With r²SCAN+rVV10, we obtain for amorphous hafnium lanthanum yttrium silicon oxide (Hf0.53La0.19Y0.19Si0.09O1.81) (remark: a learned potential made the glass; this method failed its lab check; its conductivities tend to be low) a thermal conductivity (Allen-Feldman, 100 K) of 0.409 W/m·K, a thermal conductivity (Allen-Feldman, 150 K) of 0.556 W/m·K, a thermal conductivity (Allen-Feldman, 200 K) of 0.661 W/m·K, a thermal conductivity (Allen-Feldman, 250 K) of 0.735 W/m·K, a thermal conductivity (Allen-Feldman, 400 K) of 0.849 W/m·K and a thermal conductivity (Allen-Feldman, 500 K) of 0.884 W/m·K. With r²SCAN, we obtain for a neutral N vacancy in MoN in P63/mmc (N-rich) a formation energy of 1.4 eV. Calculations on SnZrO4 in No. 13 with r²SCAN yield a density of 6.20 g/cm^3, a signed distance to the hull of all other phases (positive above) of 40 meV/atom and an E_coh per atom of 6.12 eV atom⁻¹. Calculations on Cu2Pt3Mg in No. 65 with r²SCAN yield a Drude plasma energy ħΩ_p of 5.94 eV, a Fermi-surface rms average of vF of 7.04 ×10⁵ m/s, a ρ0λ product of 10.6 ×10⁻¹⁶ Ω m², a lowest Drude plasma frequency of 4.91 eV, a maximum Drude plasma frequency of 6.64 eV and a resistivity × MFP along the best axis of 8.65 ×10⁻¹⁶ Ω m². Calculations on chalcopyrite InCuSe2 in No. 122 (at 4 GPa) with MS0 yield a mean atomic volume of 23 Å3/atom. Experiment gives InCuSe2 (I-42d) at ambient pressure a volume of 24.24 Å³/atom (diffraction). With r²SCAN+rVV10, we obtain for Cu2ZnSnTe2Se2 in Fmm2 a density of states at the Fermi energy including spin-orbit interaction of 0.04 per eV per atom. With r²SCAN, we obtain for Zr2MnFe3 in R-3m a Drude plasma energy ħΩ_p of 3.05 eV, a Fermi-surface rms average of vF of 3.95 ×10⁵ m/s, a ρ0λ product of 22.1 ×10⁻¹⁶ Ω m², a lowest Drude plasma frequency of 2.93 eV, a maximum Drude plasma frequency of 3.11 eV and a resistivity × MFP along the best axis of 21.2 ×10⁻¹⁶ Ω m². Calculations on Ti3Mg2YS8 in No. 166 with r²SCAN yield a K/μ of 2.58, a longitudinal sound velocity of 6.13 km/s, a transverse acoustic velocity of 3.10 km/s, a mean acoustic wave velocity of 3.47 km/s, a Debye temperature (ΘD) of 374 K and a κph,min of 0.90 W/m·K. With r²SCAN, we obtain for Be2Pr2GeO7 in No. 113 a mean onsite force constant of the praseodymium atoms of 227 N/m, a mean onsite force constant of the beryllium atoms of 252 N/m, a mean onsite force constant of the germanium atoms of 604 N/m and a mean onsite force constant of the oxygen atoms of 245 N/m. With r²SCAN + spin-orbit coupling, we obtain for VMg3O4 in No. 221 a V orbital magnetic moment (spin quantization axis along a) of -0.022 Bohr magnetons. Calculations on CSi7 in No. 115 with PBEsol yield a calculated E_gap of 0.0 eV. With vdW-DF3-opt1, we obtain for Pb4CdTe5 in No. 139 (remark: doubtful: the gap is so narrow that the bands may be inverted) a directionally averaged hole effective mass (harmonic mean) of 0.159 m_0. Calculations on a randomly substituted solid solution of MnxPd1−xNiAs (x = 0.722) in No. 189 with r²SCAN yield an alloy mixing energy E_mix of 8.0 meV/atom, a regular solution parameter Ω of 0.120 eV per shared site, a density of 8.22 g/cm^3 and a departure of the cell volume from Vegard's law (positive if larger) of -0.3 %. With r²SCAN+U, we obtain for CaMnSe2O8 in No. 148 a saturation magnetisation μ_0M_s of 0.39 T. Calculations on TiPtCuAl in F-43m with r²SCAN yield a bulk modulus K of 180 GPa. With r²SCAN+rVV10, we obtain for amorphous aluminum hafnium oxide (Al0.62Hf0.38O1.69) (remark: a learned potential made the glass; this method failed its lab check; its conductivities tend to be low) an Allen-Feldman thermal conductivity at 300 K of 0.954 W/m·K and a thermal diffusivity (300 K) of 0.379 mm²/s.